First-principles data

According to DFT-HSE06, the K-In compound K$_2$In [No. 191] has a calculated band gap of 0.00 eV.

According to evGW0@PBEsol, Al$_2$GeSe [No. 122] (at 4 GPa) has a calculated band gap of 1.72 eV.

According to DFT-HSE06, FeAl2F9 [P-3m1] has a calculated band gap of 5.68 eV.

According to DFT-r2SCAN, Y6Rh2O [P21/c] has a calculated band gap of 0.00 eV.

According to HISS, LaAlSe2 [Pmn21] has a calculated band gap of 1.84 eV.

According to GW (G₀W₀@r2SCAN), CdZn4Te4S [Imm2] has a calculated band gap of 2.24 eV.

At the DFT-r2SCAN level, Ti$_5$Pd$_2$C$_4$ (titanium palladium carbide) [No. 166] shows a calculated band gap of 0.00 eV.

According to r2SCAN0, ZrTi$_3$Pt$_4$In$_2$Sb$_2$ [No. 5] has a calculated band gap of 2.02 eV.

According to DFT-HSE06, BeSi$_2$O$_5$ [No. 39] has a calculated band gap of 7.84 eV.

At the DFT-HSE06 level, Rh2S2IBr [Cm] shows a calculated band gap of 1.57 eV.

According to GW (G₀W₀@HSE06), Na$_2$Bi$_4$O$_7$ (sodium bismuth oxide) [No. 15] has a calculated band gap of 4.67 eV.

According to r2SCAN+rVV10, Sc$_3$I$_7$Br [No. 156] has a calculated band gap of 0.00 eV.

According to DFT-r2SCAN, La$_3$Fe$_2$B$_2$N$_3$ [No. 139] has a calculated band gap of 0.00 eV.

According to B1WC, BeAu$_2$SnS$_4$ (beryllium gold tin sulfide) [No. 82] (on the lattice of BeAg2SnS4) has a calculated band gap of 0.90 eV.

At the r2SCAN+rVV10 level, Ca2Bi10O17 [Cm] shows a calculated band gap of 1.55 eV.

At the DFT-HSE06 level, NaPbYCl6 [P-31c] shows a calculated band gap of 4.93 eV.

According to HISS, the Mn-Fe-Co-Pt compound MnFe$_2$Co$_4$Pt$_2$ [No. 156] (-2% biaxial strain in the (0001) plane) has a calculated band gap of 0.00 eV.

According to DFT-r2SCAN, Mg$_2$Sc$_6$O (magnesium scandium oxide) [No. 225] has a calculated band gap of 0.00 eV.

At the DFT-r2SCAN level, LiMnTe$_2$ (lithium manganese telluride) [No. 164] shows a calculated band gap of 0.00 eV.

According to r2SCAN+rVV10, Cu(NO$_3$)$_2$·6H$_2$O [No. 2] has a calculated band gap of 1.44 eV.

At the DFT-r2SCAN level, Sc$_8$O$_7$N [No. 225] shows a calculated band gap of 0.00 eV.

At the optB86b-vdW+U level, orthorhombic copper germanate (remark: not the ground state) shows a calculated band gap of 2.13 eV. Experimentally, it has a band gap of 3.5 eV (orthorhombic chain germanate, optical absorption).

At the DFT-r2SCAN level, Ag$_9$Au$_2$Sb (silver gold antimonide) [No. 123] shows a calculated band gap of 0.00 eV.

According to DFT-HSE06, calcite-type scandium borate has a calculated band gap of 6.30 eV.

According to DFT-HSE06, Rb2SrCaAs2 [P-4m2] has a calculated band gap of 1.71 eV.

At the DFT-r2SCAN level, the V-W-Fe compound V$_5$W$_2$Fe [No. 139] shows a calculated band gap of 0.00 eV.

At the DFT-HSE06 level, Li$_5$BiO$_5$ (lithium bismuth oxide) [No. 12] shows a calculated band gap of 3.04 eV.

According to revPBE, ε-iron monosilicide has a calculated band gap of 0.16 eV. As measured, it has a band gap of 0.05 eV (B20, at low temperature, approximate).

At the DFT-HSE06 level, Ni2PdPt [Pmmm] shows a calculated band gap of 0.00 eV.

At the revTPSS level, ScIr$_3$B (scandium iridium boride) [No. 221] shows a calculated band gap of 0.00 eV.

According to DFT-HSE06, Th$_3$Co$_3$Sb$_4$ (thorium cobalt antimonide) [No. 220] has a calculated band gap of 0.00 eV.

At the DFT-r2SCAN level, the Hf-Pd-In compound HfPdIn [No. 189] shows a calculated band gap of 0.00 eV.